Simulation summary

[PBEsol] Li2O (dilithium oxide) (space group Fm-3m, #225), P = 2.5 GPa: lattice constant a = 4.543 Å, density = 2.117 g/cm³, mean distance to the nearest neighbour = 1.967 Å, shortest distance from Li to its first shell of neighbours = 1.967 Å, longest distance from Li to its first shell of neighbours = 1.967 Å, change in volume = -2.761 % [experimental value: Li2O (CaF2 type, Fm-3m) at ambient pressure: density = 2.013 g/cm³; Li2O (Fm-3m) at ambient pressure: a = 4.606 Å (neutron scattering)]
[HSE06@PBE] ordered Ga0.5Al0.5N (space group P3m1, #156), (0001) plane strained biaxially by +1%: calculated band gap = 4.11 eV
[r²SCAN+rVV10] Li2CuBr2Cl (space group P-3m1, #164): density = 3.46 g/cm³, cohesive energy = 3.29 eV/atom
[r2SCAN] Fe4HgSb12 (space group Im-3, #204): calculated band gap = 0.00 eV